PBEsol+DMFT gives OsPt2V in P4/mmm an electronic heat capacity coefficient of 13.160 mJ/(mol K²).

PBEsol+DMFT gives CrIrTi2 in Fm-3m an electronic heat capacity coefficient of 10.816 mJ/(mol K²).

PBEsol+DMFT gives Al4CrFe5 in P4/mmm an electronic heat capacity coefficient of 48.23 mJ/(mol K²).

PBEsol+DMFT gives Sc4Pt2PdCu in R-3m an electronic heat capacity coefficient of 9.904 mJ/(mol K²).

PBEsol+DMFT gives an Al3Nb2Zn(10-10) slab in P6_3/mmc (thickness t = 4.4 Å) an electronic heat capacity coefficient of 22.680 mJ/(mol K²).

PBEsol+DMFT predicts that Co4CuSe8 in F-43m has an electronic heat capacity coefficient of 24.86 mJ/(mol K²).

PBEsol+DMFT predicts that NiAl in Pmmn has an electronic heat capacity coefficient of 3.220 mJ/(mol K²).

PBEsol+DMFT gives NiPt5Zn4 in P4/mmm an electronic heat capacity coefficient of 18.66 mJ/(mol K²).

PBEsol+DMFT gives MnCoAl2 in P4/mmm an electronic heat capacity coefficient of 33.004 mJ/(mol K²).

PBEsol+DMFT gives a Ga2PdY(010) slab in Cmcm (thickness t = 10.0 Å) an electronic heat capacity coefficient of 5.204 mJ/(mol K²).

PBEsol+DMFT gives BiNbSc in I4/mmm an electronic heat capacity coefficient of 5.139 mJ/(mol K²).

PBEsol+DMFT predicts that LaMgRhSi2 in F222 has an electronic heat capacity coefficient of 4.215 mJ/(mol K²).

PBEsol+DMFT predicts that CrHf2Pd in Fm-3m has an electronic heat capacity coefficient of 11.988 mJ/(mol K²).

PBEsol+DMFT gives LaPbRuSi in P2_1/m (uniaxial [010] strain of -1%) an electronic heat capacity coefficient of 4.216 mJ/(mol K²).

PBEsol+DMFT predicts that LaRuAsO in P4/nmm has an electronic heat capacity coefficient of 3.000 mJ/(mol K²).

PBEsol+DMFT predicts that N2TiV in R-3m (uniaxial [11-20] strain of -2.4%) has an electronic heat capacity coefficient of 8.388 mJ/(mol K²).

PBEsol+DMFT predicts that Cu3Au-type InNi3 (uniaxial [110] strain of +1%) has an electronic heat capacity coefficient of 26.784 mJ/(mol K²). Measurements on InNi3 (P63/mmc) find a Sommerfeld coefficient of 51.6 mJ/(mol K²) (with the phonons' share taken from Ni₃Sn, at a low temperature, from the heat capacity, on a sintered polycrystal).

PBEsol+DMFT gives LiPt2Ru in P4/mmm an electronic heat capacity coefficient of 9.712 mJ/(mol K²).

PBEsol+DMFT predicts that Ni2AgCu5 in C2/m (+2% uniaxial strain along [001]) has an electronic heat capacity coefficient of 17.728 mJ/(mol K²).

PBEsol+DMFT gives CCaNi in P4_2/mmc (in the CaNiN lattice) an electronic heat capacity coefficient of 2.724 mJ/(mol K²).

PBEsol+DMFT predicts that RhNiPd4 in Amm2 has an electronic heat capacity coefficient of 39.744 mJ/(mol K²).

PBEsol+DMFT predicts that BaRhSi in P213 has an electronic heat capacity coefficient of 6.315 mJ/(mol K²).

PBEsol+DMFT predicts that AlLu3Ru2 in P4/mmm (under biaxial strain of -1.2% in the (001) plane) has an electronic heat capacity coefficient of 7.290 mJ/(mol K²).

PBEsol+DMFT gives the (100) surface of TiMnSb in P4/nmm (6.1 Å film) an electronic heat capacity coefficient of 24.855 mJ/(mol K²).